Computed values

Compound	Symmetry	Case	Functional	V/N [Å3/atom]	measured
zinc silicon arsenide	#40	-	r²SCAN	21.6	-
Ca₁₂SiC₂₃	#6	-	r2SCANh	16.6	-
SrRu₂Zn₂B	#123	-	r²SCAN	16.7	-
HfZr₃O₈	#89	-	HSE06	11.0	-
Ta2O5	Pmmn	-	r2SCANh	13.7	Ta2O5 (Pmmm): volume 12.73 Å³/atom (diffraction)
Ge₂As₂Te₅	#164	-	r2SCAN+rVV10	27.4	-
CsScSiS₄	#11	-	r2SCAN+rVV10	25.1	-
CaZnHf₂O₆	#44	-	MACE-MPA-0 (machine-learned potential)	12.5	-
Sc2Pd3Al	P-3m1	-	r²SCAN	16.6	-
RbNa₂Y₃Hg₆	#129	-	r2SCAN+rVV10	25.7	-
Eu₂AgGa₇	#115	-	r²SCAN	20.2	-
WCu	#147	-	r²SCAN	13.8	-
NaCd₂Cl₅	#63	-	r2SCAN+rVV10	26.8	-
Pt2In3	P-3m1	-	PET-MAD-S 1.6 (machine-learned potential)	20.1	-
Cd₂Hg₂SSe₃	#156	-	PBEsol	27.8	-
SmMn6Sn6	P6/mmm	-	r²SCAN	19.9	-
Ag₄SbBi	#216	-	r2SCAN+SOC	21.3	-
lanthanum dibromide	#160	-	r2SCAN+D3(BJ)	33.8	LaBr2 (P63/mmc): volume 33.71 Å³/atom (diffraction)
LaCo₂AlO₅	#194	-	r2SCAN+U	13.0	-
InGe₃N₅	#33	-	r²SCAN	13.2	-
Hf₃Zr₆Ti₃Fe₂Se₄	#157	at 6 gigapascals	r²SCAN	17.6	-
BiSbI₆	#5	-	r2SCAN+rVV10	42.3	-
CsIBr₆	#166	-	PBEsol	35.9	-
PtAuZn	#10	-	r²SCAN	15.4	-